DFT results

| Formula | Space group | experimental value | Functional | V/N [Å^3/atom] |
|---|---|---|---|---|
| ε-Ti2N | P42/mnm | volume 12.37 Å³/atom (diffraction) | HISS | 12 |
| orthorhombic V$_{4}$Hf$_{3}$P$_{4}$ | #71 | - | r2SCAN | 15 |